Calculated properties

| Crystal | Space group | Case | Functional | Remark | Theoretical bandgap energy [eV] | expt. |
|---|---|---|---|---|---|---|
| Ca<sub>3</sub>Sc<sub>2</sub>O<sub>6</sub> | I4/mmm | - | vdW-DF3-opt1 | - | 2.9 | - |
| (001) SrPtIn surface | P2<sub>1</sub>3 | 14.0-Å-thick slab | HISS | - | 0.0 | - |
| tin monoxide (SnO) | Pmn2<sub>1</sub> | strained +2.25% in shear between [100] and [010] | HISS | - | 2.4 | unstrained SnO (P4/nmm): band gap = 0.7 eV |
| Ba<sub>3</sub>ZnRu<sub>2</sub>O<sub>9</sub> | P-3m1 | - | r2SCAN | - | 1.2 | - |
| nitrosonium hexafluorophosphate ((NO)(PF<sub>6</sub>)) | P1 | - | HSE06 | - | 4.9 | - |
| (11-20) Sr<sub>2</sub>AsI surface | R-3m | 18.2-Å-thick slab | HISS | - | 1.9 | - |
| LaNi<sub>2</sub>Au<sub>3</sub> | Imm2 | - | r2SCAN | - | 0.0 | - |
| Sb<sub>1.25</sub>Bi<sub>0.75</sub>Se<sub>3</sub> | Pnma | substitutionally disordered alloy | HSE06 | - | 1.4 | - |
| RbNiInBr<sub>6</sub> | P312 | - | HSE06 | - | 3.8 | - |
| Ga<sub>3</sub>AlP<sub>4</sub> | P-4m2 | under biaxial strain of -0.75% in the (001) plane | DD-r²SCANH | - | 2.3 | - |
| Ga<sub>2</sub>Ge<sub>2</sub>O<sub>7</sub> | C2/m | - | HSE06 | - | 4.5 | - |
| Hf<sub>2</sub>(BO<sub>4</sub>)(PO<sub>4</sub>) | I-4m2 | - | HSE06 | - | 5.8 | - |
| PbMn<sub>2</sub>I<sub>8</sub> | C2/m | - | r²SCAN+U+rVV10 | - | 0.8 | - |
| KUSe<sub>4</sub> | C2/m | - | r²SCAN+rVV10 | - | 0.9 | - |
| Na<sub>3</sub>TbTm<sub>2</sub>Te<sub>6</sub> | C2/m | - | HSE06 | 4f levels left out | 1.8 | - |
| In<sub>4</sub>AlPAs<sub>4</sub> | Cm | - | PBE0@PBE | - | 1.5 | - |
| InGa<sub>3</sub>P<sub>3</sub>Sb | R3m | under biaxial strain of +1% in the (0001) plane, other dimensions fixed | HSE06 | - | 0.3 | - |
| Ruddlesden-Popper Ba<sub>2</sub>ZrO<sub>4</sub> | - | - | HSE06 | - | 4.6 | - |
| TaW<sub>2</sub>BC | Pmc2<sub>1</sub> | - | r2SCAN | - | 0.0 | - |
| La<sub>2</sub>Pd<sub>6</sub>B | P-3m1 | - | r2SCAN | - | 0.0 | - |
| BaLaPd<sub>4</sub> | F-43m | - | r2SCAN | - | 0.0 | - |
| rhombohedral Ba2AuN | R-3m | - | CAM-B3LYP | - | 3.8 | - |
| Li<sub>4</sub>CoO<sub>4</sub> | P-1 | - | r²SCAN+U | - | 1.8 | - |
| pyrochlore Y<sub>2</sub>V<sub>2</sub>O<sub>7</sub> | - | - | GW (G₀W₀@HSE06) | - | 2.2 | - |
| Ruddlesden–Popper NaNdTiO<sub>4</sub> | P4/nmm | - | r2SCAN | 4f levels left out | 3.0 | - |
| Ba<sub>2</sub>Mg<sub>6</sub>In | P-3m1 | - | HSE06 | - | 0.0 | - |
| wolframite-type MgWO4 | P2/c | -1.5% uniaxial strain along [010], other dimensions held | HSE06 | - | 4.9 | unstrained MgWO4 (wolframite, P2/c): band gap = 4.06 eV (direct, optical absorption) |
| AgCu(NH<sub>3</sub>)<sub>4</sub>(SCN)<sub>3</sub> | C2/m | - | r²SCAN+rVV10 | - | 1.9 | - |
| CeRhSi3 | I4mm | - | r2SCAN | - | 0.0 | band gap = 0 eV (a metal, no gap) |
| Na<sub>2</sub>MnScS<sub>4</sub> | P2/m | - | HSE06 | - | 0.0 | - |
| Sr<sub>2</sub>Ag<sub>3</sub>In | Cm | - | HSE06 | - | 0.0 | - |
| (100) PdAu<sub>3</sub>In<sub>2</sub> surface | C2/m | 11.9-Å-thick slab | HSE06 | - | 0.0 | - |